Simulation summary

Task: estimate the r2SCAN result for Ga27As26N (F-43m).
Answer: field gradient Vzz (N) 0.00 ×10²¹ V/m²

Q: What does r2SCAN give for ZnAu12Cu3 (P4/mmm, #123)?
A: The resistivity times mean free path along worst axis is 11.1 ×10⁻¹⁶ Ω m².

Q: What does r2SCAN give for InZn2Mg8 (C2/m, #12)?
A: The reflectance (450 nm) is 84 %, the reflectance (550 nm) is 83 %, the reflectance (633 nm) is 83 % and the reflectance (650 nm) is 83 %.

Task: estimate the r2SCAN+U result for Ti8MgO16 (P1, #1).
Answer: bulk modulus 166 GPa

Q: What does DD-RSH-CAM give for interstitial H in GeAsS (Pnna)?
A: The transition level above valence band (+1/-1) is 2.01 eV and the transition level below conduction band (+1/-1) is 0.82 eV.

Task: estimate the r2SCAN+rVV10 result for Bi(0001) on WSi2(001) (molybdenum disilicide structure).
Answer: work of separation 0.97 J/m², work of adhesion (at most twice the metal's surface energy) 0.62 J/m², contact angle 0 degrees and spacing 2.45 Å

Q: What does PBEsol give for fct PtFe?
A: The net moment is 1.59 μB per atom.
Experimentally, it has a net moment of 1.7 μB/atom.

Task: estimate the r2SCAN+SOC result for neutral Sn on the Ag site in Sn2Ag (I4/mmm, #139) (supercell of 27 atoms).
Answer: density of states within about 0.4 eV of the Fermi level 0.390 states/eV per atom